DFT results

L12 Rh3Ta; r2SCAN meta-GGA; V/N: 14.4 A^3/atom; vs measured: volume 14.38 Å³/atom (diffraction)
BaIn2O4 (P21/c), K substituting for Ba, 4e Wyckoff site, (x, y, z) = (0.08, 0.24, 0.44); r2SCAN with HSE06 band edges; zero-phonon line energy E_ZPL for capture of an electron by the defect with charge 0: 1.99 eV; lattice relaxation energy for electron capture by the 0 charge state: 0.98 eV; average phonon energy ⟨ħω⟩ for electron trapping at a defect of charge 0: 39 meV; lower-bound Huang-Rhys factor for capture of an electron by the defect with charge 0: 25.1; classical activation energy for non-radiative electron capture by a centre of charge 0: 0.26 eV; luminescence peak if a centre of charge 0 captures an electron radiatively: 1.01 eV
rock-salt BaTe (Fm-3m); HSE06 hybrid DFT; theoretical VBM–CBM gap: 2.23 eV
Mg4Ni3Pd (R-3m); r2SCAN meta-GGA; magnetization M: 0.09 μ_B/atom
Cl20FGeNb9O9 (P1); r2SCAN+D4; V/N: 21.1 A^3/atom
CaCu2SiS4 (I-42m); r2SCAN meta-GGA; Bader volume averaged over Ca sites: 14.5 Å³; Bader volume averaged over Cu sites: 14.6 Å³; Bader volume averaged over Si sites: 5.7 Å³; Bader volume averaged over S sites: 26.8 Å³
Zr2AgAl (I4/mmm); r2SCAN meta-GGA; V/N: 19.6 A^3/atom
NbAu3 (P4/mmm); r2SCAN meta-GGA; bandwidth of hyperbolic dispersion: 0.00 eV; interband ε2 averaged over 800–2500 nm: 41
Rb2Cu2STe (Amm2), -1.5% uniaxial strain along [010]; DD-RSH-CAM; theoretical VBM–CBM gap: 3.40 eV
β-CK2O3, K interstitial; r2SCAN with HSE06 band edges (remark: further charges may be stable); (0/+1) defect level above the top of the valence band: 4.83 eV
sapphire (Al2O3), La substituting for Al adjacent to a H interstitial; PBE0 (remark: the host may rearrange around La_Al–H_i(+3)); (+2/+3) defect level above the top of the valence band: 0.48 eV
BiO6P2 (Cmcm); r2SCAN meta-GGA; NN P–O separation: 1.49 Å; NN Bi–O separation: 2.30 Å